La5 Mo4 O16 [P1] by r2SCAN+U → gap slope with pressure -13.8 meV/GPa, calculated gap slope with log volume 1.87 eV, calculated least direct gap slope with log volume 1.26 eV, log moment slope with log volume 1.41, hydrostatic bulk modulus 136 GPa
Bi1 Sc6 Sn2 Te3 [C2/m] by r2SCAN+rVV10 → mean Bader basin volume (Sc) 12.6 Å³, mean Bader basin volume (Sn) 38.3 Å³, mean Bader basin volume (Bi) 39.3 Å³, mean Bader basin volume (Te) 38.8 Å³
AgCu2NbSe4 [P-42m], V on Nb's site by r2SCAN+rVV10 with HSE06 band edges → emission width at 300 K (hole capture at charge -1) 0.17 eV
NaSrScCl6 [P-31c] by r2SCAN+rVV10 → mean Bader basin volume (Na) 9.7 Å³, mean Bader basin volume (Sr) 18.9 Å³, mean Bader basin volume (Sc) 9.6 Å³, mean Bader basin volume (Cl) 33.6 Å³
Ag4 Mg1 Sr2 Zn3 [P-4m2] by r2SCAN → quadrupole coupling size (Mg) 0.929 MHz, highest NQR line (Mg) 0.279 MHz
L12 Fe3Ge by r2SCAN → electrons per atom (filled shells, Fe 3d) 6.8, band centre from the Fermi level (filled shells, Fe 3d) -2.87 eV, electrons per atom (filled shells, Ge 4s) 1.5, band centre from the Fermi level (filled shells, Ge 4s) -9.94 eV, electrons per atom (filled shells, Ge 4p) 3.3, band centre from the Fermi level (filled shells, Ge 4p) -4.58 eV
Ge substituting for Si at the ScSi(010)/Si(001) interface, areal density 1.69 × 10¹⁴ cm⁻² by r2SCAN (remark: an idealized interface; this method failed its lab check) → segregation energy (from the interior of Si) -0.16 eV, segregation energy (from the interior of ScSi) -0.08 eV, partition energy (inside ScSi less inside Si) -0.09 eV
scandium oxide (Sc2O3) [R-3c] by derived from r2SCAN and from AFQMC on cohesion (with the RPA's size correction) → cohesive energy per volume by AFQMC 0.607 eV/Å³
Cu2 Pd1 [I4/mmm] by optPBE-vdW → density of states within about 0.2 eV of the Fermi level 0.269 states/eV per atom, mean Fermi velocity 8.651 10⁵ m/s
Ag2 La8 Pd1 [C2/m] by r2SCAN → states at the Fermi level 0.84 per eV per atom
2H-copper aluminum oxide, Mg substituting for Cu (Mg_Cu), growth conditions most conducive to defect formation by r2SCAN with HSE06 band edges → formation energy with Fermi level in mid gap 3.05 eV
Hf2ZrNiPd3As4 [Pm] by r2SCAN with spin–orbit coupling (remark: The undoped crystal's own electrons and holes change the coefficient by 10 μV/K or more up to 10²⁰ per cm³ at 300 K, up to 10²¹ at 600 K and up to 10²¹ at 900 K, and the second set's often at heavier doping and lower temperature too. Those values, of which some even have their sign reversed, hang on the overlap, and on giving electrons and holes the same relaxation time. r2SCAN can close a real gap. HSE06 gives these bands no gap) → undoped carriers of each sign (300 K) 2.1e+20 per cm³, undoped carriers of each sign (600 K) 2.9e+20 per cm³, undoped carriers of each sign (900 K) 4.1e+20 per cm³
C1 N7 Ti8 [Fm-3m] by r2SCAN → mean interband ε2 from 800 to 2500 nm 15
InGaAs2(001)/PdGa interface by r2SCAN → interface energy 1.06 J/m²
Cs2LiCmI6 [Fm-3m] by r2SCAN+rVV10 → net moment 7 μB per formula unit, magnetisation 0.19 T
terbium scandate (TbScO3) [Pnma] by r2SCAN shifted to the HSE06 gap → refractive index at long wavelengths 2.00, electronic permittivity 4.01, refractive index at 589 nm 2.03, birefringence at long wavelengths 0.051, birefringence at 589 nm 0.054, Abbe number 45; vs measured: electronic permittivity 4.2 (single crystal, oscillator fit of polarized infrared reflectivity); TbScO3 (Pnma): refractive index 2.11 (film, ellipsometry at 400 nm)
Ga4Te [I4/m] by Meep, on r2SCAN+rVV10 → wire-grid extinction ratio at 193 nm 5.0 dB, wire-grid transmittance at 193 nm 27 %
silver gallium sulfide (AgGaS2) [Pna21], Sb substituting for S (Sb_S) (site 2 of 2), 1/16 substitution by OFR2 → net spin moment of the cell 1 μB, largest spin moment on one atom 0.232 μB
As2 Ba1 Mg2 O8 [R-3], calculated at 300 K by r2SCAN → median speed (heat carriers along the worst direction) 1.5 km/s, median lifetime (heat carriers along the worst direction) 8.9 ps
Ge1 Ni4 Zn2 Zr1 [P4/mmm] by PBEsol (remark: without LO-TO splitting) → highest zone-center phonon 253 cm⁻¹
wurtzite MgSe [P63mc] by LDA → calculated band gap 2.40 eV; vs measured: MgSe (zinc blende, F-43m): band gap 4.05 eV (300 K)
Al1 Ge1 Te3 [P-31m] by r2SCAN with spin–orbit coupling (remark: The undoped crystal's own electrons and holes change the coefficient by 10 μV/K or more up to 10¹⁸ per cm³ at 900 K, and the second set's often at heavier doping and lower temperature too. Those values hang on the gap, and on giving electrons and holes the same relaxation time. r2SCAN usually makes a gap too narrow. HSE06 gives these bands a gap of 1.39 eV) → undoped conductivity over relaxation time (600 K) 0.00011 ×10¹⁸ per Ω m s, undoped conductivity over relaxation time (900 K) 0.010 ×10¹⁸ per Ω m s
H3 I3 Se3 Ti1 Zr2 [Cm] by DD-RSH-CAM → calculated band gap 2.06 eV
Al2 C6 Cl10 N2 S4 [P-1], uniaxial [001] strain of +2%, laterally clamped by rVV10 (remark: doubtful) → hole mass (harmonic mean over directions) 2.969 m_e